At the DFT (r2SCAN) level, a nanosheet of ordered SnSe<sub>0.5</sub>Te<sub>0.5</sub> (+2.4% in-plane biaxial strain) shows an energy relative to the unstrained cell of 7.726 meV/atom and a mean in-plane stress, positive in tension of 1.951 N/m. According to r²SCAN+U, ZnCrF<sub>5</sub> (No. 15) has an energy above hull of 48 meV/atom and a density of 4.15 g/cm³. At the DFT (r2SCAN) level, Ca3Lu3As2PS3 (Cm) shows a volume of 23.0 Å³ per atom. At the DFT (r2SCAN) level, Y<sub>3</sub>Zn<sub>2</sub>Al (No. 123) shows a mean interband ε2 from 800 to 2500 nm of 17. At the r²SCAN+rVV10 level, PtSeTe (No. 156) shows a density of states within about 0.4 eV of the Fermi level of 0.340 states/eV per atom. At the r²SCAN+rVV10 shifted to the HSE06 gap level, GeSbSe (No. 12) shows a refractive index at 589 nm (along b) of 3.79, a refractive index at 589 nm (at 8° from c) of 4.24 and a refractive index at 589 nm (nearly perpendicular to the bc plane) of 4.45. According to r²SCAN+rVV10, Tl<sub>3</sub>Ce<sub>2</sub>PuS<sub>6</sub> (No. 12) has a site moments (Ce) of 1.00 μB and a site moments (Pu) of 4.72 μB. In experiments on Bi2GeTe4 (R-3m), the volume is 29.61 Å³/atom (diffraction). At the r²SCAN+rVV10 level, Bi<sub>2</sub>GeTe<sub>4</sub> (No. 160) shows a volume of 32.6 Å³ per atom. At the PET-OMat-S (machine-learned potential) level, TlNaCu<sub>2</sub>Se<sub>2</sub> (No. 164) shows a lowest optical phonon at the zone centre (negative if imaginary) of 39.56 cm⁻¹. At the r²SCAN+U level, Ag2CuRuO4 (P2/m) (remark: without scattering by spins) shows a lattice thermal conductivity along a at 300 K by the Boltzmann equation in r2SCAN+U of 3.51 W/(m K), a lattice thermal conductivity along b at 300 K by the Boltzmann equation in r2SCAN+U of 5.15 W/(m K), a lattice thermal conductivity along c at 300 K by the Boltzmann equation in r2SCAN+U of 7.32 W/(m K), a lattice thermal conductivity in its best direction at 300 K by the Boltzmann equation in r2SCAN+U of 7.32 W/(m K) and a mean lattice thermal conductivity with one isotope of each element at 300 K by the Boltzmann equation in r2SCAN+U of 5.25 W/(m K). Experimentally, ZnFe2O4 (Fd-3m) has a formation enthalpy of -1179 kJ/mol (298 K). At the WC level, zinc iron oxide (ZnFe<sub>2</sub>O<sub>4</sub>) (No. 141) (remark: doubtful: it includes the strain energy of another functional's geometry) shows an energy of formation of -1.26 eV per atom. At the PET-OMat-S (machine-learned potential) level, MnCrP<sub>2</sub> (No. 194) (remark: without LO-TO splitting) shows a top optical phonon of 446 cm⁻¹. According to r²SCAN with HSE06 band edges, Nb<sub>5</sub>Si<sub>3</sub> deposited on Si(111), with Pt segregated at the interface (remark: this method failed its lab check) has an electron barrier of 0.75 eV and a hole barrier of 0.37 eV. At the r²SCAN, against HSE06's band edges level, Si on V's site in Zn2AlVN4 (Pc) shows a defect's donor level, below the conduction-band bottom of 3.21 eV, a defect's acceptor level, above the valence-band top of 0.24 eV and a defect's deepest level, from the nearer band edge of 0.24 eV. According to r²SCAN+U, NiGaBO<sub>4</sub> (No. 63) has a bulk over shear modulus of 2.19, a longitudinal sound speed of 7.75 km/s, a transverse sound speed of 4.13 km/s, a mean sound speed of 4.61 km/s, a Debye temperature of 662 K and a minimum lattice thermal conductivity of 2.1 W/(m K). According to r²SCAN+U, Ti<sub>3</sub>NbO<sub>8</sub> (No. 12) has a gap slope with pressure of -12.4 meV/GPa, a calculated gap slope with log volume of 2.79 eV, a calculated least direct gap slope with log volume of 2.76 eV, a log moment slope with log volume of 0.92 and a hydrostatic bulk modulus of 224 GPa. At the r²SCAN+rVV10 level, P4/mbm V3B2(110) on P-3m1 Nd2O2Se(01-11) shows a shortest distance across of 2.04 Å and an interface dipole of 2.07 eV. According to r²SCAN+rVV10, melt-quenched amorphous Si<sub>0.67</sub>N<sub>0.33</sub> (2.723 g/cm3) (remark: a learned potential made the glass; this method failed its lab check; its conductivities tend to be low) has a Allen-Feldman thermal conductivity at 300 K of 0.914 W/(m K) and a thermal diffusivity at 300 K of 0.472 mm²/s. At the DFT (r2SCAN) level, V<sub>4</sub>WS<sub>8</sub> (No. 194) shows a mean Bader basin volume (W) of 13.7 Å³, a mean Bader basin volume (V) of 9.3 Å³ and a mean Bader basin volume (S) of 20.4 Å³. According to r²SCAN+U, AgFeF<sub>5</sub> (No. 15) has a largest spin moment within a sphere of 4.01 μB, a mean spin splitting in the top 1 eV of filled states of 0.015 eV, a mean spin splitting in the bottom 1 eV of empty states of 0.024 eV and a best other order less best altermagnet of 11 meV per magnetic atom. According to hybrid DFT (HSE06), interstitial H (H<sub>i</sub>) in Rb<sub>2</sub>Ag<sub>4</sub>S<sub>3</sub> (No. 12) (remark: further charges may be stable) has a transition level above valence band (+1/-1) of 0.83 eV and a transition level below conduction band (+1/-1) of 0.11 eV. At the DFT (r2SCAN) level, Ca2Pd5Sb2 (P4/mmm) shows an energy of formation of -0.68 eV per atom. At the r²SCAN and HSE06 level, BaAg(CO<sub>3</sub>)<sub>2</sub> (No. 15) shows a highest polar longitudinal frequency of 1549 cm-1. According to DFT (r2SCAN), the (101) surface of Sr3Ta2O8 (I41/a) has a surface energy of 0.72 J/m².